Calculated properties

- C6H2PO2F5 [P2_1, no. 4]: r2SCAN+rVV10 volume 11.5 Å³ per atom
- Ta8Nb3W2 [P-1]: r2SCAN meta-GGA volume 17.6 Å³ per atom
- CsRbMg2P2 [P4mm]: r2SCAN meta-GGA volume 28.1 Å³ per atom
- PdMg [P4/mmm, no. 123]: r2SCAN meta-GGA volume 15.7 Å³ per atom [measured: PdMg (Pm-3m): volume 15.19 Å³/atom (diffraction)]